Q: What does PBEsol+SOC give for orthorhombic AlCoNiCu (space group Pmmm)?
A: The D(E) averaged from about 0.2 eV below to about 0.2 eV above EF is 0.767 states/eV per atom, the maximum local spin moment is 0.708 μ_B and the largest magnitude of the atomic orbital moment μL is 0.041 μ_B.

Task: estimate the OFR2 result for CrTi2HfN4 (space group R3m).
Answer: D(E) averaged from about 0.2 eV below to about 0.2 eV above EF 0.317 states/eV per atom, spin polarization near the Fermi level -22.18 % and maximum local spin moment 2.285 μ_B

Task: estimate the r²SCAN result for FeCo4Cu3 (space group Pmmm) (+1% biaxial strain in the (100) plane).
Answer: D(E) averaged from about 0.2 eV below to about 0.2 eV above EF 0.514 states/eV per atom, spin polarization near the Fermi level -58.12 % and maximum local spin moment 3.105 μ_B

Task: estimate the rev-vdW-DF2 result for trigonal Pt₃SSe₃Te₂ (space group P3m1).
Answer: D(E) averaged from about 0.2 eV below to about 0.2 eV above EF 0.296 states/eV per atom, modulus of rigidity (Hill average) 25.92 GPa, modulus of elasticity (Hill average) 65.41 GPa, elastic stiffness constant C11 150.9 GPa, elastic stiffness constant C12 48.95 GPa and elastic stiffness constant C13 30.51 GPa

Task: estimate the PBEsol result for tetragonal Fe₂B (space group I4/mcm) (pressure: 3 GPa).
Answer: D(E) averaged from about 0.2 eV below to about 0.2 eV above EF 0.853 states/eV per atom, spin polarization near the Fermi level -8.15 %, maximum local spin moment 1.625 μ_B, E_MAE (easy axis > 0) 0.049 meV atom⁻¹, volumetric magnetocrystalline anisotropy Kmc (positive for easy axis, negative for easy plane) 0.920 MJ/m³ and atomic orbital magnetic moment (most magnetic element) 0.036 μ_B
As measured, Fe2B (tetragonal CuAl2-type, I4/mcm) at ambient pressure has an ordered moment of 1.9 μB (for Fe). As measured, Fe2B (tetragonal, I4/mcm) at ambient pressure has a magnetic anisotropy constant of -0.43 MJ/m³ (293 K).

Q: What does PBEsol give for cubic AgRu₇ (space group Fm3̄m) (remark: doubtful)?
A: The D(E) averaged from about 0.2 eV below to about 0.2 eV above EF is 1.216 states/eV per atom.

Task: estimate the r2SCAN-L result for HfAgIn (space group P63/mmc).
Answer: D(E) averaged from about 0.2 eV below to about 0.2 eV above EF 0.727 states/eV per atom

Task: estimate the vdW-DF2 result for rhombohedral HgGaSSe (space group R3m).
Answer: D(E) averaged from about 0.2 eV below to about 0.2 eV above EF 0.697 states/eV per atom